Computed values

CuGa2O(SeO3)3 [Pmna] by r2SCAN+U => V$_{zz}$ at the Cu nucleus 21.0 ×10²¹ V/m², (V$_{xx}$ − V$_{yy}$)/V$_{zz}$ at the Cu site 0.27, Cu quadrupolar coupling magnitude 112 MHz, highest Cu NQR frequency 56.6 MHz
Sr2YbTaO6 [P21/c], at 600 K by r²SCAN => a-axis lattice thermal conductivity of a single 100 nm grain 1.8 W/mK, single-grain lattice thermal conductivity κ$_{l}$ (b axis, 100 nm grain) 1.8 W/mK, κ$_{L}$ along c in a single 100 nm grain 1.8 W/mK
GaSr$_{3}$Na$_{3}$As$_{4}$ [P6$_{3}$mc, #186] by r2SCAN+rVV10 => shortest Ga–As bond length 2.50 angstrom, shortest Na–As bond length 2.91 angstrom, shortest Sr–As bond length 3.19 angstrom
Ca$_{4}$P$_{2}$Te [I$\bar{4}$2d, #122] by r2SCAN+rVV10 => conduction-band effective mass parallel to the ab plane 1.6 m_e, electron effective mass along [001] 1.5 m_e
CdAs2 [I4122], (110) surface, ending in half a plane of Cd over 2 As, from the bulk band edges by r2SCAN+rVV10 => valence band maximum below the vacuum level 4.35 eV
CsCaMnCl6 [C2] by r2SCAN+U+rVV10 => effective density of states at the valence band edge at room temperature 6.4e+20 per cm³, ΔE to next VB (same spin) 0.54 eV, energy offset to the valence-band maximum of the other spin channel 0.61 eV
Ba3PtS2 [Immm] by r2SCAN+rVV10 => shear modulus μ 24.5 GPa, Young's modulus E 62.3 GPa, Poisson ratio (ν) 0.27, crystal density 5.74 g/cc, bulk modulus 45.0 GPa, A^U 1.1
MgZnSnO4 [Imma] by r2SCAN+rVV10 => bulk modulus B$_{0}$ 159 GPa
Mn$_{2}$ZnO$_{8}$ [P$\bar{3}$, #147] by r2SCAN+rVV10 => formation energy -1.24 eV/atom
SnNpNa$_{2}$Se$_{4}$ [P2/m, #10] by r2SCAN+rVV10 => mean atomic volume 26.1 Å3/atom
In$_{2}$Mn$_{2}$Ge [P$\bar{3}$m1, #164] by r²SCAN => total magnetic moment per atom 0.00 μB/atom
ZrSi$_{2}$C$_{3}$ [Pmm2, #25] by GGA-PBEsol => lowest zone-center optical phonon frequency (negative if imaginary) 89.87 cm-1
Zr6MoZn [I4/mmm] by r²SCAN => mean atomic volume 20.9 Å3/atom
LiBaSrCuO4 [Pmmm] by PBEsol+U (remark: doubtful: the gap is so narrow that the bands may be inverted) => conduction-band effective mass 1.47 m_e
Ir$_{3}$Rh$_{2}$Co$_{2}$ [C2/m, #12] by r²SCAN => plasma energy 4.43 eV, rms electron group velocity at E$_{F}$ 3.17 ×10⁵ m/s, ρ·λ 8.69 ×10⁻¹⁶ Ω m², smallest principal plasma frequency 3.10 eV, ħω_p (max) 6.02 eV, ρλ along the most favorable axis 5.09 ×10⁻¹⁶ Ω m²
Y2MgCoO6 [P21/c] by r2SCAN+U => V$_{zz}$ at the Y nucleus -6.89 ×10²¹ V/m², (V$_{xx}$ − V$_{yy}$)/V$_{zz}$ at the Y site 0.16, V$_{zz}$ at the Mg nucleus -0.41 ×10²¹ V/m², (V$_{xx}$ − V$_{yy}$)/V$_{zz}$ at the Mg site 0.80, Mg quadrupolar coupling magnitude 1.96 MHz, highest Mg NQR frequency 0.537 MHz
Nb2MoO6 [P2/c] by r2SCAN+U => hole effective mass m$_{h}$* at 14° from the (001) normal 1.3 m_e, hole effective mass at 14° from the a axis 3.7 m_e
Ag$_{5}$OF$_{4}$ [I4/m, #87] by HSE06 => calculated electronic band gap 0.00 eV
monoclinic Cu2GeS3 [Cc] by HSE06 => calculated electronic band gap 1.43 eV [lab value: band gap = 1.65 eV (powder, 295 K, quantum-efficiency edge)]
PrMn2GeSi [I4mm] by GGA-PBEsol (remark: without LO-TO splitting) => highest-frequency Γ mode without LO–TO splitting 389 cm-1
(1 0 0)-oriented C$_{12}$H$_{12}$BN$_{8}$Tl surface [P$\bar{1}$, #2], Tl termination above H, from the bulk band edges by HSE06 => valence band maximum below the vacuum level 6.11 eV
PbCd2O4 [Pbam] by r²SCAN => O 2p PDOS per atom integrated over occupied states 5.1, mean energy of the filled oxygen 2p states measured from the valence band edge -1.97 eV
Co$_{5}$Rh [P$\bar{6}$2m, #189] by r²SCAN => mean density of states in a window of roughly ±0.2 eV centred on E$_{F}$ 0.750 states/eV per atom, spin polarisation of the electronic states near the Fermi level -70.67 %, polycrystalline shear modulus in the Voigt-Reuss-Hill approximation 88.61 GPa, polycrystalline Young's modulus (Hill) 235.9 GPa, elastic stiffness coefficient c$_{11}$ 345.9 GPa, elastic stiffness coefficient c$_{12}$ 207.5 GPa
interfacial germanium impurity on silicon lattice sites, Ti$_{5}$Si$_{3}$(10$\bar{1}$1) on Si(001), 1.69×10¹⁴ atoms/cm² by r²SCAN (remark: the contact is strongly strained; an idealized interface; this method failed its lab check) => energy on the substitutional site in the interior of Si relative to the main interface site 0.03 eV, relative energy (Si site in the 7th atomic layer of Si vs. main interface site) 0.03 eV, energy at the substitutional site in the third Si atomic layer relative to the main interface site 0.00 eV, substitutional impurity energy in the second atomic plane of silicon, referenced to the principal interface site 0.03 eV, energy change on moving the impurity from the main interface site to a substitutional site in the first silicon atomic layer 0.05 eV, energy at the Si site in bulk Ti$_{5}$Si$_{3}$ relative to the main interface site 0.17 eV